Simulation summary

- intermetallic MoRu<sub>2</sub>Be<sub>20</sub> (space group Fd-3m): DFT-r2SCAN formation energy per atom -0.06 eV atom⁻¹
- Li6IrPt2 (space group R-3m): DFT-r2SCAN formation energy per atom -0.40 eV atom⁻¹
- T2-B<sub>2</sub>SiW<sub>5</sub>: DFT-r2SCAN volume per atom 12.6 Å^3/atom
- Be(N3)Cl (space group Pnma): r²SCAN+rVV10 volume per atom 15.0 Å^3/atom
- ordered Mg<sub>0.5</sub>Zn<sub>0.5</sub>O (space group P3m1), +1.2% strain applied along the [0001] axis: DFT-PBE static relative permittivity 7.9
- HfAs (space group Fm-3m): anisotropic Eliashberg theory in PBEsol T<sub>c</sub> (aniso. Eliashberg) 5.6 K
- SrMgO<sub>2</sub> (strontium magnesium oxide) (space group P4/mmm): DFT-r2SCAN arithmetic mean of the Voigt and Reuss shear moduli 76.45 GPa, Hill Young's modulus E<sub>H</sub> 187.7 GPa, Hill-averaged Poisson ratio 0.228, longitudinal sound velocity v<sub>l</sub> (polycrystalline) 7.131 km/s, speed of sound (shear waves, polycrystal) 4.233 km/s, Debye characteristic temperature from elastic data 579.0 K
- PrMgPb6 (space group Fm-3m): DFT-r2SCAN density 9.94 g/cm3, density of states at the Fermi energy 0.75 per eV per atom
- TaBeB (tantalum beryllium boride) (space group P-6m2): DFT-r2SCAN density 11.26 g/cm3, energy above the lowest-energy combination of other phases -82 meV/atom, cohesive energy (E<sub>coh</sub>) 6.71 eV atom⁻¹, density of states at the Fermi energy 0.06 per eV per atom
- Li<sub>2</sub>PtN (lithium platinum nitride) (space group P6/mmm): r²SCAN+rVV10, from the optical spectrum Drude plasma frequency 6.03 eV
- HgMnO<sub>3</sub> (mercury manganese oxide) (space group Pm-3m), Hg<sub>Mn</sub><sup>0</sup> defect, simulation box of 40 atoms: DFT-HSE06 net spin magnetisation per cell 21.03 Bohr magnetons, highest spin magnetic moment among all atomic sites 2.558 Bohr magnetons
- Th<sub>2</sub>Cu<sub>2</sub>ZnGe (thorium copper zinc germanide) (space group Pmn2<sub>1</sub>): DFT-r2SCAN modulus of rigidity (G) 41.2 GPa, modulus of elasticity 109 GPa
- AsMoO<sub>9</sub>Si<sub>2</sub> (space group Ccc2): r²SCAN+U (remark: the magnetic order is undecided) maximum on-site magnetic moment 0.42 Bohr magnetons, spontaneous magnetization 0.00 T, lowest energy among non-FM spin configurations, referenced to FM -1 meV per magnetic atom
- La3Au2Sb3 (space group P-6m2): r²SCAN+rVV10 volume per atom 29.0 Å^3/atom
- fluorite-type strontium chloride (space group Fm-3m): DFT-PBE calculated band gap 5.24 eV; vs lab value: band gap 7.5 eV (Cl K and L2)
- CaMo2B6 (space group P6/mmm): DFT-PBE bulk modulus B<sub>0</sub> 214 GPa
- Cd<sub>6</sub>Se<sub>5</sub>Te (space group Cm), biaxially strained by +0.8% in the (100) plane: DFT (LDA) calculated band gap 0.26 eV
- ZnIn2S4 (space group P63mc): HSE06+D3 formation energy per atom -0.72 eV atom⁻¹
- intermetallic KCa<sub>2</sub>Cu<sub>2</sub> (space group P-6m2): DFT-r2SCAN ρ(300 K) for 8 nm × 8 nm wire from r2SCAN 21.3 uOhm cm
- cubic boron arsenide, at 12 gigapascals: DFT-r2SCAN directionally averaged hole effective mass (harmonic mean) 0.220 m_e
- CrNb<sub>2</sub>O<sub>6</sub> (chromium niobium oxide) (space group Cmmm): r²SCAN+U formation energy per atom -2.65 eV atom⁻¹
- strontium germanate (SrGeO<sub>3</sub>) (space group Pm-3m): GW (G0W0@r²SCAN) calculated band gap 2.58 eV; vs lab value: band gap 2.8 eV (cubic perovskite)
- LiNbRhGa (space group F-43m), start: r²SCAN: GW (G0W0@r²SCAN) calculated band gap 0.69 eV
- NiMn<sub>2</sub>WO<sub>6</sub> (nickel manganese tungsten oxide) (space group R3): DFT-PBE density 6.71 g/cm3, energy above the lowest-energy combination of other phases 158 meV/atom, cohesive energy (E<sub>coh</sub>) 5.50 eV atom⁻¹